When TiB2O5 (Amm2) is calculated with r2SCANh, the optical permittivity ε_opt is 3.10, the wavenumber of the lowest optical phonon at the Γ point is -119 cm-1 and the ω_max(Γ) with LO–TO splitting is 1573 cm-1. We ran r2SCAN and HSE06 on monoclinic GdO8RbW2 (C2/c, no. 15) and found that its optical permittivity ε_opt is 3.91, its ionic part of the relative permittivity is 8.57, its refractive index is 1.98, its birefringence is 0.052, its electronic zero-frequency reflectivity R(0) is 0.108 and its electronic polarizability is 19.2 Å³ per formula unit. We ran hybrid DFT (HSE06) on rhombohedral O3ZnZr (R-3c, no. 167) and found that its optical permittivity ε_opt is 4.24, its refractive index is 2.06, its birefringence is 0.040, its electronic zero-frequency reflectivity R(0) is 0.120 and its electronic polarizability is 7.45 Å³ per formula unit. We ran PBEsol+U on BaAg2F6 (P-31m) and found that its optical permittivity ε_opt is 2.78, its ionic part of the relative permittivity is 5.20, its refractive index is 1.67, its birefringence is 0.271, its electronic zero-frequency reflectivity R(0) is 0.062 and its electronic polarizability is 14.5 Å³ per formula unit. We ran r2SCAN and r2SCAN+rVV10 on tetragonal OS4Sr5 (I4, no. 79) and found that its optical permittivity ε_opt is 4.19, its ionic part of the relative permittivity is 9.16, its refractive index is 2.05, its birefringence is 0.002, its electronic zero-frequency reflectivity R(0) is 0.118 and its electronic polarizability is 31.2 Å³ per formula unit. We ran DFT (r2SCAN) on monoclinic Ag3InO8P2 (C2/m, no. 12) (remark: has imaginary modes) and found that its optical permittivity ε_opt is 3.62, its refractive index is 1.90, its birefringence is 0.033, its electronic zero-frequency reflectivity R(0) is 0.097, its electronic polarizability is 19.7 Å³ per formula unit and its highest polar LO phonon frequency is 1147 cm-1. When hexagonal CdS is calculated with B3LYP, the optical permittivity ε_opt is 5.24. Experimentally, it has an electronic permittivity of 5.3 (hexagonal, 298 K). When orthorhombic Cs2Pd3S4 (Fmmm, no. 69) is calculated with r2SCAN and r2SCAN+rVV10, the optical permittivity ε_opt is 6.04, the ionic part of the relative permittivity is 2.60, the refractive index is 2.46, the birefringence is 0.535, the electronic zero-frequency reflectivity R(0) is 0.178 and the electronic polarizability is 34.9 Å³ per formula unit. When trigonal Ba3S2Se (P-3m1, no. 164) is calculated with hybrid DFT (HSE06), the optical permittivity ε_opt is 4.42, the refractive index is 2.10, the birefringence is 0.002, the electronic zero-frequency reflectivity R(0) is 0.126 and the electronic polarizability is 25.8 Å³ per formula unit. We ran hybrid DFT (HSE06) on BiCo2F9 (C2) and found that its optical permittivity ε_opt is 2.91, its refractive index is 1.71, its birefringence is 0.096, its electronic zero-frequency reflectivity R(0) is 0.068 and its electronic polarizability is 15.3 Å³ per formula unit. We ran hybrid DFT (HSE06) on tetragonal Cd4MgSe5 (I-4, no. 82) and found that its optical permittivity ε_opt is 5.60, its refractive index is 2.37, its birefringence is 0.001, its electronic zero-frequency reflectivity R(0) is 0.165 and its electronic polarizability is 40.3 Å³ per formula unit. When sillenite Bi12GeO20 (r²SCAN-relaxed geometry) is calculated with hybrid DFT (HSE06) (remark: on the structure from r²SCAN), the optical permittivity ε_opt is 5.36. We ran DFT (r2SCAN) on cubic PtS2 (Fd-3m, no. 227) and found that its optical permittivity ε_opt is 10.5, its ionic part of the relative permittivity is 1.06, its refractive index is 3.24, its birefringence is 0.000, its electronic zero-frequency reflectivity R(0) is 0.279 and its electronic polarizability is 11.3 Å³ per formula unit. We ran hybrid DFT (HSE06) on triclinic CuGd2O14S2Te2 (P-1, no. 2) and found that its optical permittivity ε_opt is 3.32, its refractive index is 1.82, its birefringence is 0.115, its electronic zero-frequency reflectivity R(0) is 0.085 and its electronic polarizability is 29.8 Å³ per formula unit. When hexagonal As2BaSr (P-62m, no. 189) is calculated with r2SCAN and r2SCAN+rVV10, the optical permittivity ε_opt is 7.22, the ionic part of the relative permittivity is 4.76, the refractive index is 2.69, the birefringence is 0.528, the electronic zero-frequency reflectivity R(0) is 0.209 and the electronic polarizability is 21.4 Å³ per formula unit. We ran DFT (r2SCAN) on rhombohedral B3O9Sr3Y (R-3, no. 148) and found that its optical permittivity ε_opt is 3.03, its ionic part of the relative permittivity is 8.21, its refractive index is 1.74, its birefringence is 0.028, its electronic zero-frequency reflectivity R(0) is 0.073 and its electronic polarizability is 20.0 Å³ per formula unit. We ran hybrid DFT (HSE06) on monoclinic FeRb3S3 (P21/c, no. 14) and found that its optical permittivity ε_opt is 3.69, its refractive index is 1.92, its birefringence is 0.121, its electronic zero-frequency reflectivity R(0) is 0.100 and its electronic polarizability is 23.4 Å³ per formula unit. When rhombohedral Al2MgS4 (R-3m, no. 166) is calculated with r2SCAN and r2SCAN+rVV10, the optical permittivity ε_opt is 4.48, the ionic part of the relative permittivity is 3.22, the refractive index is 2.12, the birefringence is 0.053, the electronic zero-frequency reflectivity R(0) is 0.128 and the electronic polarizability is 18.4 Å³ per formula unit. When marcasite FeTe2 (Pnnm) is calculated with hybrid DFT (HSE06), the optical permittivity ε_opt is 14.2, the refractive index is 3.77, the birefringence is 0.617, the electronic zero-frequency reflectivity R(0) is 0.337 and the electronic polarizability is 12.4 Å³ per formula unit. When monoclinic BaGa2O4 (P21, no. 4) is calculated with DFT (r2SCAN), the optical permittivity ε_opt is 3.23, the wavenumber of the lowest optical phonon at the Γ point is 51 cm-1, the ω_max(Γ) with LO–TO splitting is 791 cm-1 and the mean polar phonon frequency is 96 cm-1. When BiBr3 (C2/m) is calculated with r2SCAN and r2SCAN+rVV10, the optical permittivity ε_opt is 4.55, the ionic part of the relative permittivity is 7.02, the refractive index is 2.13, the birefringence is 0.248, the electronic zero-frequency reflectivity R(0) is 0.131 and the electronic polarizability is 18.3 Å³ per formula unit. We ran DFT (r2SCAN) on orthorhombic AsCa2PZn (Cmc21, no. 36) and found that its optical permittivity ε_opt is 8.80, its ionic part of the relative permittivity is 7.75, its refractive index is 2.97, its birefringence is 0.060, its electronic zero-frequency reflectivity R(0) is 0.246 and its electronic polarizability is 19.6 Å³ per formula unit. We ran r2SCAN and r2SCAN+rVV10 on orthorhombic Ba3PtSe2 (Immm, no. 71) and found that its optical permittivity ε_opt is 6.01, its ionic part of the relative permittivity is 8.43, its refractive index is 2.45, its birefringence is 0.030, its electronic zero-frequency reflectivity R(0) is 0.177 and its electronic polarizability is 31.1 Å³ per formula unit. When tetragonal Eu2MnO7Si2 (P-421m, no. 113) is calculated with hybrid DFT (HSE06), the optical permittivity ε_opt is 3.03, the refractive index is 1.74, the birefringence is 0.005, the electronic zero-frequency reflectivity R(0) is 0.073 and the electronic polarizability is 16.4 Å³ per formula unit. When 3C-SiC (F-43m) is calculated with hybrid DFT (HSE06), the optical permittivity ε_opt is 6.39, the refractive index is 2.53, the birefringence is 0.000, the electronic zero-frequency reflectivity R(0) is 0.187 and the electronic polarizability is 3.17 Å³ per formula unit. As measured, it has an electronic permittivity of 6.48 (zincblende) and a refractive index of 2.65 (cubic, at 589 nm). As measured, SiC (6-layer polytype, P63mc) has a size of the birefringence of 0.043 (at 589 nm, Thibault's sodium-light value). When CuAu-ordered CuInTe2 (P-4m2, no. 115) is calculated with hybrid DFT (HSE06), the optical permittivity ε_opt is 9.60, the refractive index is 3.10, the birefringence is 0.078, the electronic zero-frequency reflectivity R(0) is 0.262 and the electronic polarizability is 21.1 Å³ per formula unit. When CuInTe2 (I-42d) is measured, the electronic permittivity is 9.3 and the refractive index is 3.05 (300 K, long-wavelength limit). We ran hybrid DFT (HSE06) on monoclinic B2O9S2 (C2, no. 5) and found that its optical permittivity ε_opt is 2.54, its refractive index is 1.60, its birefringence is 0.035, its electronic zero-frequency reflectivity R(0) is 0.053 and its electronic polarizability is 11.0 Å³ per formula unit. We ran r2SCAN+U and PBEsol+U on Co2GeO4 (R-3m) and found that its optical permittivity ε_opt is 5.04, its ionic part of the relative permittivity is 5.32, its refractive index is 2.24, its birefringence is 0.008, its electronic zero-frequency reflectivity R(0) is 0.147 and its electronic polarizability is 9.91 Å³ per formula unit. We ran DFT (r2SCAN) on tetragonal Al4O12Sb2Sr (I4/m, no. 87) and found that its optical permittivity ε_opt is 3.25, its ionic part of the relative permittivity is 9.44, its refractive index is 1.80, its birefringence is 0.044, its electronic zero-frequency reflectivity R(0) is 0.082 and its electronic polarizability is 21.5 Å³ per formula unit. We ran r2SCAN and r2SCAN+rVV10 on monoclinic ErP2Se6Tl (P21, no. 4) and found that its optical permittivity ε_opt is 7.55, its ionic part of the relative permittivity is 4.98, its refractive index is 2.75, its birefringence is 0.051, its electronic zero-frequency reflectivity R(0) is 0.218 and its electronic polarizability is 42.0 Å³ per formula unit. We ran hybrid DFT (HSE06) on Ag2Cr2GeS6 (C2/m) and found that its optical permittivity ε_opt is 6.82, its refractive index is 2.61, its birefringence is 0.281, its electronic zero-frequency reflectivity R(0) is 0.199 and its electronic polarizability is 35.9 Å³ per formula unit. When monoclinic Cl2Fe (C2/m, no. 12) is calculated with r2SCAN+U+rVV10 and HSE06, the optical permittivity ε_opt is 3.34, the ionic part of the relative permittivity is 2.76, the refractive index is 1.83, the birefringence is 0.197, the electronic zero-frequency reflectivity R(0) is 0.086 and the electronic polarizability is 6.79 Å³ per formula unit. When Cl2Fe (R-3m) is measured, the refractive index is 1.567 (at 589 nm, 298 K).